First-principles data

[optB88-vdW] AlB2-type NbB2: atomic volume = 9.3 Å³/atom
[DFT (PBEsol)] Mn2N in #194, at 2 GPa: atomic volume = 8.4 Å³/atom
[DFT (r2SCAN)] Er3O2F5 in #62: atomic volume = 12.4 Å³/atom
[BEEF-vdW] Pt5Zn3 in #55: atomic volume = 15.2 Å³/atom
[DFT (r2SCAN)] Co3Ru in #187: atomic volume = 11.6 Å³/atom
[DFT (r2SCAN)] Sr2Rh3Ir2B4 in #70: atomic volume = 14.3 Å³/atom
[r²SCAN+rVV10] Y2Ge in Pnma: atomic volume = 25.7 Å³/atom
[rSCAN] AlInSe2 in #123, (1,1) superlattice: atomic volume = 22.9 Å³/atom
[SCAN] BaPbMnTcO6 in #216: atomic volume = 12.1 Å³/atom
[DFT (PBEsol)] rocksalt BaO, biaxial ε∥ = +1%, (110) plane: atomic volume = 21.3 Å³/atom
[r²SCAN+rVV10] In2SiTe5 in #2: atomic volume = 33.3 Å³/atom
[DFT (r2SCAN)] Sc14TiS18 in C2/m: atomic volume = 18.9 Å³/atom
[DFT (r2SCAN)] cubic perovskite BaOsO3, at 8 GPa: atomic volume = 12.5 Å³/atom
[DFT (r2SCAN)] CuNiSe2 in P-1: atomic volume = 18.0 Å³/atom
[r²SCAN+rVV10] C9H3N3 in #15: atomic volume = 12.7 Å³/atom; vs lab value: volume = 13.50 Å³/atom (153 K, diffraction)
[DFT (r2SCAN)] YZn5 in P6/mmm: atomic volume = 17.1 Å³/atom; vs lab value: volume = 17.00 Å³/atom (diffraction)
[DFT (r2SCAN)] LaPdAgSn2 in I-4m2: atomic volume = 23.8 Å³/atom
[r²SCAN+U] MgNiMn2O6 in #148: atomic volume = 9.6 Å³/atom
[HISS+SOC] La2Rh3Pt in #166: atomic volume = 18.7 Å³/atom
[rev-vdW-DF2] N in #12, at 0.5 GPa: atomic volume = 18.7 Å³/atom
[r²SCAN+rVV10] Ti4PtNiAl6 in #44, biaxial ε∥ = +1%, (001) plane: atomic volume = 15.1 Å³/atom
[PET-OMat-S (machine-learned potential)] antiperovskite La3InN in #221, biaxial ε∥ = +4.5%, (001) plane: atomic volume = 29.0 Å³/atom; vs lab value: unstrained La3InN (Pm-3m): volume = 26.96 Å³/atom (diffraction)
[WC] K4Na2PSb in P-6m2: atomic volume = 33.4 Å³/atom
[DFT (PBEsol)] FeO in #194, parallel spins: atomic volume = 11.1 Å³/atom; vs lab value: FeO (R-3m): volume = 10.05 Å³/atom (10 K, diffraction)